Simulation summary

At the MACE-MPA-0 (machine-learned potential) level, HfTiOS [R3m] shows a lowest optical phonon at the zone centre (negative if imaginary) of 114.9 cm⁻¹.

According to r²SCAN, La4Pd12Au [Im-3m] has a mean Bader charge (La) of 1.57 e, a mean Bader charge (Pd) of -0.48 e and a mean Bader charge (Au) of -0.57 e.

According to GW (G0W0 from PBE), rhombohedral Li₂MgZnH₆ [R3] (under 3 GPa pressure) has a calculated band gap of 4.21 eV.

According to HSE06, Sb on the Ge site (Sb_Ge) in monoclinic BaAl₂Ge₂O₈ [C2/c] (frac. coords [0.08, 0.37, 0.52], Wyckoff symbol 8f) has a transition level above valence band (+1/0) of 3.80 eV, a transition level below conduction band (+1/0) of 2.12 eV, a transition level above valence band (0/-1) of 4.18 eV and a transition level below conduction band (0/-1) of 1.74 eV.

According to r2SCAN with HSE06 band edges, diamond(111) covered by Sn (remark: this method failed its lab check) has an electron barrier of 4.11 eV and a hole barrier of 1.19 eV.

According to HSE06, tetragonal Pb₂Cd₂SnS₅ [I4mm] (ε_biax = +0.5% in the (110) plane) has a lattice constant a of 4.106 Å, a lattice constant c of 28.93 Å, a density of 6.253 g/cm³, a mean distance to the nearest neighbour of 2.666 Å, a shortest distance from Sn to its first shell of neighbours of 2.617 Å and a longest distance from Sn to its first shell of neighbours of 3.625 Å.

According to r2SCAN with HSE06 band edges, c-BN(110) covered by TaN (remark: this method failed its lab check) has an electron barrier of 3.12 eV and a hole barrier of 2.66 eV.

According to G0W0+BSE, hexagonal soda ash has a binding energy of the lowest direct exciton of 1.900 eV and a refractive index at 589 nm with excitons of 1.508. Experiment gives Na2CO3 (C2/m) a refractive index of 1.53.

According to r2SCAN + spin-orbit coupling, n-type conduction in cubic Ca₃SiO [Pm3̄m] (remark: The undoped crystal's own electrons and holes change the coefficient by 10 μV/K or more up to 10¹⁸ per cm³ at 300 K, up to 10¹⁹ at 600 K and up to 10¹⁹ at 900 K, and the second set's often at heavier doping and lower temperature too. Those values, of which some even have their sign reversed, hang on the gap, and on giving electrons and holes the same relaxation time. r2SCAN usually makes a gap too narrow. HSE06 gives these bands a gap of 0.46 eV) has a Seebeck coefficient at 600 K (doping 1e+18 per cm³) of -33 μV/K, a Seebeck coefficient at 600 K (doping 1e+19 per cm³) of -197 μV/K and a Seebeck coefficient at 600 K (doping 1e+20 per cm³) of -101 μV/K.

According to r²SCAN, tetragonal Zr₂TiN₄ [I4̄2d] has a density of 6.33 g/cm³, an energy above competing phases of 148 meV/atom and a cohesive energy of 6.66 eV/atom.

At the r²SCAN level, La2AuIn7 [P4mm] shows an electrons per atom (filled shells, In 5s) of 1.1, a band centre from the Fermi level (filled shells, In 5s) of -6.19 eV, an electrons per atom (filled shells, In 5p) of 2.1 and a band centre from the Fermi level (filled shells, In 5p) of -3.45 eV.

According to r2SCAN+rVV10 shifted to the HSE06 gap, monoclinic C₆H₂N₃Cl₃ [P2₁] has a refractive index at 589 nm (along a) of 1.64, a refractive index at 589 nm (along b) of 1.93 and a refractive index at 589 nm (perpendicular to the ab plane) of 2.28.

According to HSE06, hexagonal LaZnCd [P6₃/mmc] has a calculated band gap of 0.00 eV.

At the PET-OMAD-S (machine-learned potential) level, tetragonal MoSi [P4/nmm] shows a shear modulus (Hill average) of 129.9 GPa, a Young's modulus (Hill average) of 323.0 GPa, an elastic constant C11 of 309.0 GPa, an elastic constant C12 of 172.7 GPa, an elastic constant C13 of 134.5 GPa and an elastic constant C33 of 384.2 GPa.

At the r²SCAN level, tetragonal In₂Ga₂AlAs₅ [I4̄m2] shows a lowest optical phonon at the zone centre (negative if imaginary) of 49.45 cm⁻¹, a mean lattice thermal conductivity at 300 K of 19.48 W/(m K), a lattice thermal conductivity across the c axis at 300 K of 22.64 W/(m K) and a mean lattice thermal conductivity at 300 K with a single isotope of each element of 19.59 W/(m K).

At the r2SCAN with HSE06 band edges level, a missing N atom (V_N) in monoclinic Zn₂Sn₂As₃N [C2] (chemical potential limit: equilibrium with host decomposition phases) (remark: further charges may be stable) shows a formation energy with Fermi level in mid gap of 0.25 eV.

According to TM, SnPb3Cl8 [Cm] has a hole mass (harmonic mean over directions) of 2.668 m_e.

At the r2SCAN+U level, monoclinic tungsten dioxide shows a volume of 11.4 Å³ per atom. Experiment gives it a volume of 11.09 Å³/atom (diffraction).

According to r²SCAN, monoclinic Li₂PmSmSe₄ [P2/m] has an electron density of states mass of 0.98 m_e, an effective density of conduction states at 300 K of 2.4e+19 per cm³, a distance to the next conduction band of 0.01 eV, a hole mass of 0.75 m_e, a hole density of states mass of 1.6 m_e and an effective density of valence states at 300 K of 5e+19 per cm³.

At the r²SCAN level, rhombohedral BaCuZnSn [R3m] (lattice parameters set to BaCuZnAl values) shows a lowest optical phonon at the zone centre (negative if imaginary) of 57.82 cm⁻¹.

At the r2SCAN with HSE06 band edges level, PtSi on GaSb(110) (remark: this method failed a lab check: a barrier's change between two contacts on one III–V crystal; this method failed a lab check: a barrier's change between two nitrides or other such compounds on Si or Ge) shows an electron barrier of 0.40 eV and a hole barrier of 0.14 eV.

At the r2SCAN + spin-orbit coupling level, rhombohedral KYTe₂ [R3̄m] shows a undoped conductivity over relaxation time (a, 900 K) of 0.0027 ×10¹⁸ per Ω m s and a undoped conductivity over relaxation time (c, 900 K) of 0.00077 ×10¹⁸ per Ω m s.

According to r²SCAN, Mg2Ir5GeB2 [P4/mbm] has a bulk modulus of 245 GPa.

According to rev-vdW-DF2, monoclinic B₂S₂O₉ [C2] (ε_biax = +0.5% in the (001) plane) has a mean electron mass of 0.68 electron masses.

At the r2SCAN+rVV10 level, tetragonal TlLa₅Te₄ [I4/m] shows a states at the Fermi level of 0.46 per eV per atom.

At the r2SCAN with HSE06's shift level, amorphous Hf₂₁Al₁₀.₃Ba₅.₅O₆₃.₁ (remark: a learned potential made the glass) shows a calculated Tauc gap of 5.655 eV and a refractive index at 633 nm of 1.931.

According to r²SCAN, orthorhombic PdCrO₄ [Cmcm] has an energy above hull of 22 meV/atom, a cohesive energy of 4.47 eV/atom and a density of 4.76 g/cm³.

According to SevenNet-0 (machine-learned potential), tetragonal CsHI₂ [I4/mcm] (remark: without LO-TO splitting) has a top optical phonon of 711 cm⁻¹.

According to r2SCAN+U+rVV10, monoclinic K₂VCl₄F₂ [C2/m] has a calculated band gap of 1.72 eV.

According to r²SCAN, orthorhombic CrAlGe [Fdd2] has a quadrupole coupling size (Al) of 5.92 MHz, a highest NQR line (Al) of 1.69 MHz, a field gradient Vzz (Ge) of -6.48 ×10²¹ V/m², a field gradient's asymmetry (Ge) of 0.62, a quadrupole coupling size (Ge) of 30.7 MHz and a highest NQR line (Ge) of 4.96 MHz.

At the r2SCAN + spin-orbit coupling level, tetragonal Sr₆N₂Te₃ [I4/mmm] (remark: The undoped crystal's own electrons and holes change the coefficient by 10 μV/K or more up to 10¹⁸ per cm³ at 900 K, and the second set's often at heavier doping and lower temperature too. Those values hang on the gap, and on giving electrons and holes the same relaxation time. r2SCAN usually makes a gap too narrow. HSE06 gives these bands a gap of 1.59 eV) shows a undoped Seebeck coefficient (a, 600 K) of -333 μV/K and a undoped Seebeck coefficient (a, 900 K) of -288 μV/K.

At the r²SCAN level, tetragonal Hf₂RhAu₃ [P4mm] shows an energy of formation of -0.71 eV per atom.